DFT results

Calculations on NbP (P-6m2) with r²SCAN yield a highest phonon frequency of 394 cm-1, a mean phonon frequency of 271 cm-1, a Debye temperature of the mean phonon frequency of 521 K, a widest phonon gap of 21 cm-1, a zero point energy of 50.5 meV/atom and an isochoric specific heat at 298 K of 0.346 J/(g K). With r2SCAN+U, we obtain for MnGeF$_4$ (No. 31) a quadrupole coupling size (Ge) of 77.1 MHz and a highest NQR line (Ge) of 12.8 MHz. With HSE, we obtain for the (Sr$_{Hf}$ + Ta$_{Hf}$) complex in hafnium zirconium oxide (HfZrO$_4$) (No. 7) (ordered alloy phase) a binding energy (positive if they attract) (Sr_Hf(-2) + Ta_Hf(+1) → Sr_Hf–Ta_Hf(-1)) of 0.47 eV, a binding energy (positive if they attract) (Sr_Hf(-2) + Ta_Hf(0) → Sr_Hf–Ta_Hf(-2)) of 0.10 eV and a binding energy (positive if they attract) (Sr_Hf(-2) + Ta_Hf(-1) → Sr_Hf–Ta_Hf(-3)) of -0.10 eV. With Boltzmann equation in r2SCAN, we obtain for silver copper gallium selenide (AgCuGa$_2$Se$_4$) (No. 82) a share of the lattice thermal conductivity that is tunnelling between modes at 300 K by the Boltzmann equation in r2SCAN of 5.00 %, a ratio of the best direction's lattice thermal conductivity to the worst's at 300 K by the Boltzmann equation in r2SCAN of 1.08, a lattice thermal conductivity in its worst direction at 300 K by the Boltzmann equation in r2SCAN of 2.04 W/(m K), a mean width of the phonons, as a share of their frequency, at 300 K by the Boltzmann equation in r2SCAN of 3.40 % and a mean lattice thermal conductivity in r2SCAN at 300 K of 2.15 W/(m K). Calculations on intermetallic BaAu$_2$ (No. 191) with r²SCAN yield a highest phonon energy of 15 meV. Calculations on bismuth aluminum sulfide (BiAlS$_3$) (No. 14) with r2SCAN + SOC yield a undoped Seebeck coefficient with scattering by density of states (900 K) of 441 μV/K. With HSE, we obtain for a random alloy of CuAl0.107B0.893Se2 (I-42d) a calculated band gap with spin-orbit coupling of 2.43 eV. With r²SCAN, we obtain for intermetallic LaScPt$_2$Sn$_2$ (No. 164) a mean interband ε2 from 800 to 2500 nm of 21. Calculations on lanthanum bismuth tantalum oxide (LaBi$_2$TaO$_7$) (No. 74) with r2SCAN shifted to the HSE06 gap yield a refractive index at 589 nm (along a) of 2.48, a refractive index at 589 nm (along b) of 2.45 and a refractive index at 589 nm (along c) of 2.41. With r²SCAN, we obtain for ytterbium copper antimonide (YbCuSb) (No. 194) a bulk modulus of 63 GPa. Calculations on lanthanum titanium oxide (La$_2$Ti$_2$O$_7$) (No. 12) (T = 300 K) with r²SCAN yield a median free path (heat carriers) of 12 nm, a median speed (heat carriers) of 2.7 km/s and a median lifetime (heat carriers) of 4.6 ps. Calculations on the (011) facet of Ti$_2$BN (No. 51) with r²SCAN yield a work function of 3.47 eV. With GGA-PBEsol, we obtain for barium strontium copper silicide (BaSrCuSi) (No. 160) a net moment of 0.00 μB per atom. Calculations on K2ZrI2Br4 (C2/m) with r2SCAN+rVV10 yield a nearest neighbours (Zr–Br) of 2.63 Å, a nearest neighbours (Zr–I) of 2.88 Å and a nearest neighbours (K–Br) of 3.39 Å. Calculations on orthorhombic SiAs$_2$ with r2SCAN+D4 yield a net moment of 0.00 μB per atom. Calculations on a random mixed crystal of CaAl$_{1.25}$V$_{0.75}$O$_4$ (No. 62) with HSE yield a calculated band gap of 3.00 eV. Calculations on NaP (P212121) with r²SCAN yield an energy above hull of 0.0 meV/atom, a cohesive energy of 2.74 eV/atom and a density of 2.11 g/cm³. Calculations on Y3O4Cl (Cmcm) with an estimate of Ce³⁺'s light (PBEsol ΔSCF and a learned potential's force constants) yield an estimated Stokes shift of Ce³⁺ of 0.24 eV and an estimated width of each of Ce³⁺'s two emission bands at 300 K of 202 meV. With r2SCAN+rVV10, we obtain for RbTaCl6 (C2/c) an energy of formation of -1.89 eV per atom. Experimentally, RbTaCl6 (phase not stated) has a formation enthalpy of -1363.9 kJ/mol (single crystal, 298 K). With r²SCAN, we obtain for YRbTe$_2$O$_8$ (No. 15) a field gradient Vzz (Rb) of 1.03 ×10²¹ V/m², a field gradient's asymmetry (Rb) of 0.42, a quadrupole coupling size (Rb) of 3.31 MHz, a highest NQR line (Rb) of 1.71 MHz, a field gradient Vzz (Y) of 3.22 ×10²¹ V/m² and a field gradient's asymmetry (Y) of 0.64. With r2SCAN + SOC, we obtain for negative charge carriers (e⁻) in zinc beryllium oxide (Zn$_2$BeO$_3$) (No. 44) a Seebeck coefficient at 600 K (doping 1e+18 per cm³) of -435 μV/K, a Seebeck coefficient at 600 K (doping 1e+19 per cm³) of -243 μV/K and a Seebeck coefficient at 600 K (doping 1e+20 per cm³) of -88 μV/K. With r²SCAN, we obtain for intermetallic Cr$_2$Co$_3$Zn (No. 123) a quadrupole coupling size (Zn) of 7.21 MHz and a highest NQR line (Zn) of 2.16 MHz. With r²SCAN, we obtain for fcc Ag a daylight through a 10 nm film of 60 % and a mean interband ε2 from 800 to 2500 nm of 0.00. Calculations on O vacancy in ZnInGaO4 (R3m) (site 3a at 0 0 0.36) with HSE (remark: further charges may be stable) yield a transition level above valence band (+2/0) of 2.70 eV and a transition level below conduction band (+2/0) of 0.32 eV.